According to r²SCAN, copper germanium sulphide in No. 157 has an absorption of a small sphere in water (400 to 700 nm) of 11 μm²/μm³ and an absorption of a small sphere in water (700 to 1350 nm) of 4.5 μm²/μm³.

At the r²SCAN level, InSbSe in Cm shows a refractive indices for light polarised (at θ = 29° from z and φ = 180° from x) of 2.605, a refractive indices for light polarised (at θ = 61° from z and φ = 0° from x) of 2.728 and a refractive indices for light polarised (along b) of 2.977.

At the HSE06 with spin–orbit coupling level, p-type carriers in ordered Mg₂Ge₀.₅Si₀.₅ in No. 123 shows a Seebeck coefficient at 300 K (doping 1e+18 per cm³) of 527 μV/K, a Seebeck coefficient at 300 K (doping 1e+19 per cm³) of 333 μV/K, a Seebeck coefficient at 300 K (doping 1e+20 per cm³) of 160 μV/K and a Seebeck coefficient at 300 K (doping 1e+21 per cm³) of 45 μV/K.

At the r2SCAN with HSE06 band edges level, interstitial Hf in Ca2HfO4 in Pbam (in the growth that favours it most) (remark: further charges may be stable) shows a formation energy with Fermi level at valence band top (charge +2) of -2.90 eV, a formation energy with Fermi level at valence band top (charge +1) of 1.25 eV and a formation energy with Fermi level at valence band top (charge 0) of 6.34 eV.

According to r²SCAN, WHoB₄ in No. 55 has a rms displacement along one axis at 0 K (Ho) of 0.028 Å, a rms displacement along one axis at 0 K (W) of 0.024 Å and a rms displacement along one axis at 0 K (B) of 0.052 Å.

At the OFR2 level, Pt₂PdCoN in No. 123 (cell parameters taken from CoPdNi₂N) shows a density of states within about 0.2 eV of the Fermi level of 0.938 states/eV per atom, a spin polarisation near the Fermi level of -35.31 % and a largest spin moment on one atom of 1.347 μB.

According to r2SCAN+rVV10, C₁₅H₁₂O₂ in No. 4 has a gap slope with pressure of -120 meV/GPa, a calculated gap slope with log volume of 1.47 eV, a calculated least direct gap slope with log volume of 1.33 eV and a hydrostatic bulk modulus of 12.2 GPa.

According to r²SCAN, YIn3N4 in Pmn21 has a density of 6.59 g/cm³, an energy above competing phases of 33 meV/atom, a cohesive energy of 4.34 eV/atom and a states at Fermi level of 0.01 per eV per atom.

At the HSE level, NaMg2AlS4 in I-42m (+1.2% biaxial strain in the (100) plane) shows a calculated smallest direct gap of 4.495 eV.

At the r2SCAN+rVV10 level, a HoTl(110)/HfH₂(101) stack shows a work of separation of 1.90 J/m², a shortest distance across of 2.16 Å and a contact potential of 0.0936 eV.

According to r2SCAN+rVV10, an InP(100)/Sb₂S₃(100) stack has a shortest distance across of 2.10 Å.

According to r²SCAN, Au₄Sr₃Ge₄ in No. 71 has a states at the Fermi level of 0.48 per eV per atom.

According to HSE, a (101̄1)-oriented CaFe₂O₇B₂ surface in No. 155 (outermost layer a half-occupied layer of CaO₂, subsurface OB, Fe, O, O, O, Fe, OB and CaO₂, from the bulk band edges) has a surface electron affinity of 2.20 eV.

According to r2SCAN+rVV10, Fm-3m RbBr(110) on F-43m InP(110) has a work of separation of 0.263 J/m², a shortest distance across of 2.77 Å and an interface dipole of -1.46 eV.

At the AFQMC level, LiNCO in No. 63 shows a cohesive energy of 4.458 eV/atom.

According to r²SCAN, CuBe2BS4 in Pmn21 (remark: without LO-TO splitting) has a highest zone-center phonon frequency of 685 cm⁻¹.

At the GGA-PBEsol level, NbLaBa₂O₆ in No. 148 shows a volume of 15.8 Å³ per atom. In experiments on NbLaBa2O6 (C2/m), the volume is 16.10 Å³/atom (diffraction).

According to HSE, C₁₈H₁₈N₂O₈ in No. 2 has a calculated band gap of 4.06 eV.

According to r2SCAN+rVV10, TaCuF₈ in No. 4 has a density of 5.11 g/cm³ and a cohesive energy of 4.71 eV/atom.

According to r²SCAN, the neutral point defect Vac_Gd in gadolinium orthoaluminate in No. 74 (40 atoms per supercell) (remark: doubtful) has a net spin moment of the cell of 46 μB and a largest spin moment on one atom of 6.928 μB.

According to r2SCAN+U, Ra2LuPuO6 in Fm-3m has a nearest neighbours (Pu–O) of 2.14 Å, a nearest neighbours (Lu–O) of 2.21 Å and a nearest neighbours (Ra–O) of 3.08 Å.

According to r²SCAN, Y₂NaSbO₆ in No. 146 has a mean electron effective mass of 0.57 electron masses.

At the r2SCAN+rVV10 level, a PtGe(011)/Ta₂O₅(100) stack shows a shortest distance across of 1.88 Å and an interface dipole of 0.201 eV.

At the r²SCAN level, InB5O8(OH)2 in C2 (remark: signs depend on the cell's orientation) shows a second-harmonic coefficient (d22) of 0.53 pm/V, a second-harmonic coefficient (d23) of -0.36 pm/V, a second-harmonic coefficient (d14) of 0.27 pm/V and a second-harmonic coefficient (d16) of 0.07 pm/V.

According to PET-OMAD-S+D3(BJ) (machine-learned potential), ordered GaTe₀.₅Se₀.₅ in No. 187 has a lowest optical phonon at the zone centre (negative if imaginary) of 26.31 cm⁻¹.

According to rev-vdW-DF2, penroseite (nickel diselenide) has a formation energy of -0.28 eV per atom. Experiment gives NiSe2 (Pa-3) a formation enthalpy of -115.5 kJ/mol (298.15 K, direct reaction calorimetry).

At the r2SCAN+rVV10 level, Pm-3m HoHg(110) on R-3c Al2O3(01-12) shows a shortest distance across of 2.23 Å and an interface dipole of 0.612 eV.

According to r²SCAN, TiCa₇N₆ in No. 72 has a mean electron effective mass of 0.56 electron masses.

At the r2SCAN+rVV10 level, antifluorite dirubidium oxide shows a formation energy of -1.12 eV per atom. Experiment gives Rb2O (Fm-3m) a formation enthalpy of -82.9 kcal/mol (298 K).

At the r2SCAN+rVV10 level, KSbSeS in No. 2 (at T = 300 K) shows a cubic forces at classical thermal displacements percent of harmonic of 22, a four phonon percent of heat carrying phonons scattering of 13 and a tunnelling percent of conductivity of 10.

At the r2SCAN shifted to the HSE06 gap level, CaO₂Br in No. 12 shows an onset of direct absorption at 10 per μm of 1.97 eV and an efficiency of an ideal solar cell 0.5 μm thick by direct absorption of 20.6 %.

At the r2SCAN+rVV10 level, Cs6AuCd in Amm2 shows a density of 2.99 g/cm³, an energy above competing phases of 28 meV/atom, a cohesive energy of 1.30 eV/atom and a states at Fermi level of 0.73 per eV per atom.